First-principles data

[r2SCAN+rVV10] Ba2O3Sr [No. 164]: cell volume per atom = 19.6 Å^3/atom
[r2SCAN+U shifted to the HSE06 gap] K2NiF4-type F4NiRb2: long-wavelength index of refraction = 1.50, clamped-ion dielectric permittivity ε(∞) = 2.25, real refractive index (589 nm) = 1.51, long-wavelength birefringence = 0.002, birefringence Δn at 589 nm = 0.003, Vd = 78
[r²SCAN] PdRh [No. 166]: 300 K resistivity of 8-nm-wide square nanowires from r2SCAN, corrected for spin-orbit interaction where applicable = 15.7 uOhm cm, electron mean free time in the Drude model at room temperature = 9.2 fs, phonon contribution to the resistivity at 77 K from Ziman's formula with the r2SCAN functional and any spin-orbit coupling (SOC) correction = 1.72 uOhm cm, plasma energy ħω_p (r2SCAN) = 6.75 eV, relative increase in electron-phonon resistivity with temperature at room temperature in r²SCAN (spin-orbit correction included, if any) = 0.363 % per K, resistivity anisotropy ρ_max/ρ_min (r2SCAN, with any spin-orbit correction) = 1.20
[r2SCAN+rVV10] Ag(111)/fluorite-type PbF2(111) stack: interfacial distance = 2.46 Å
[HSE] HgTe [No. 154]: theoretical band gap = 0.96 eV; vs experimental value: HgTe (F-43m): band gap 0 eV (a semimetal, at an unstated temperature)
[r²SCAN] InO4Os [No. 14]: absolute local spin moment on Os including SOC = 1.14 μB
[DD-RSH-CAM] baddeleyite-type O2Ti, F_{O}, on the 4e position, fractional coordinates 0.44, 0.18, 0.65 (remark: further charges may be stable): transition level ε(+/0) measured from the VBM = 3.24 eV
[r²SCAN] Al2PtYZn [No. 107]: Fermi-level density of states g(EF) in the presence of SOC = 0.43 per eV per atom, cohesion energy calculated with SO coupling = 4.42 eV/atom
[GGA-PBEsol] Mg2OS [No. 122]: cell volume per atom = 16.3 Å^3/atom
[r²SCAN] Ta/α-Ga2O3(11-20) interface: interfacial energy per unit area (γ_int) = -4.18 J/m^2
[r2SCAN+rVV10 with HSE06 band edges] PtI3 [C2/c], Te on I's site, site 8f at 0.14 0.1 0.12: transition level ε(+/0) measured from the VBM = 0.23 eV, transition level ε(+/0) measured down from the CBM = 0.77 eV, transition level ε(0/-) measured from the VBM = 0.83 eV, transition level ε(0/-) measured down from the CBM = 0.17 eV
[vdW-DF3-opt1] TiAuNiGa [F-43m] (remark: doubtful: the cell is unstable against strain in DFT): elastic constant C11 = 153.7 GPa, elastic constant C12 = 169.6 GPa, elastic constant C44 = 48.62 GPa
[r2SCAN+rVV10] AsLa3Te6 [No. 36]: theoretical min. direct gap = 0.91 eV, theoretical band gap including spin-orbit coupling = 0.72 eV
[r2SCAN+rVV10] C4H14Cl2N2OV [No. 15]: effective valence band density of states (300 K) = 6.8e+20 cm⁻³, energy offset ΔE to the next same-spin valence band = 0.00 eV, energy offset to the valence-band maximum of the other spin channel = 1.88 eV
[r2SCAN+rVV10 and r2SCAN] InSbSe [No. 6]: elastic constant C44 = 8.3 GPa, elastic constant C55 = 4.5 GPa, elastic constant C66 = 16.7 GPa, elastic constant C15 = 2.1 GPa, elastic constant C25 = -2.9 GPa, elastic constant C35 = -0.6 GPa
[r²SCAN] Sr8PdGe2 [C2/m]: N(EF) = 0.44 per eV per atom